Simulation summary

At the DFT (r2SCAN) level, ErZnAsO (P4/nmm) (remark: 4f levels left out) shows a calculated band gap of 1.56 eV.
According to DFT (PBEsol), wurtz-stannite MgCu2SiSe4 ([010]–[100] shear strain: +2.25%) has a calculated band gap of 0.86 eV.
At the hybrid DFT (HSE06) level, TlMnCrO6 (#5) shows a calculated band gap of 1.27 eV.
According to DFT (r2SCAN), CoSbAs (#31) has a calculated band gap of 0.00 eV.
At the DFT (r2SCAN) level, LiBeP (#216) shows a calculated band gap of 1.50 eV.
According to hybrid DFT (HSE06), NaYNiWO6 (#4) has a calculated band gap of 4.38 eV.
According to hybrid DFT (HSE06), Co3(C2O4)(SeO3)2 (#12) has a calculated band gap of 3.31 eV.
At the hybrid DFT (HSE06) level, selenium dioxide (#135) shows a calculated band gap of 5.07 eV.
At the RS-DDH level, BaLaCuS2Se (Cmcm) shows a calculated band gap of 2.40 eV.
At the hybrid DFT (HSE06) level, KFeIrO6 (C2) shows a calculated band gap of 1.74 eV.
According to EV93, C4H5N3O2 (#1) (at 4 gigapascals) has a calculated band gap of 2.07 eV.
According to r2SCAN+rVV10, cadmium telluride has a calculated band gap of 1.17 eV. As measured, it has a band gap of 1.44 eV (298 K).
At the hybrid DFT (HSE06) level, Sn4SiTe6 (#9) shows a calculated band gap of 0.97 eV.
At the AM05 level, KSrCO3F (#187) (-1% equibiaxial strain in (0001)) shows a calculated band gap of 4.30 eV. When unstrained KSrCO3F (P-6m2) is measured, the optical gap is 6.36 eV (single crystal, UV transmission cut-off wavelength).
At the DFT (r2SCAN) level, Rb2Pb4O7 (#2) shows a calculated band gap of 1.36 eV.
At the DD-RSH-CAM with spin-orbit coupling level, barium tetragermanate (#150) shows a calculated band gap of 7.28 eV.
At the DFT (r2SCAN) level, Th2Fe2In (#65) shows a calculated band gap of 0.00 eV.
At the DFT (r2SCAN) level, La2PtAuGe4 (Amm2) shows a calculated band gap of 0.00 eV.
At the hybrid DFT (HSE06) level, RuPd (#129) shows a calculated band gap of 0.00 eV.
According to DFT (PBEsol), Ba4Hf3S10 (#139) ([100]–[001] shear strain: +2.4%) has a calculated band gap of 0.57 eV.
At the hybrid DFT (HSE06) level, ScAl7N8 (Cm) shows a calculated band gap of 5.35 eV.
At the r2SCAN+U+rVV10 level, Mn7Sb10O18Br8 (#2) shows a calculated band gap of 2.29 eV.
At the SCAN level, zinc telluride (ε_[110] = +1.2%, uniaxial) shows a calculated band gap of 1.50 eV. In the lab, unstrained ZnTe (F-43m) shows a band gap of 2.26 eV.
At the GAM level, Zr5Se4 (#87) (uniaxial [110] strain of +2%, laterally clamped) shows a calculated band gap of 0.00 eV.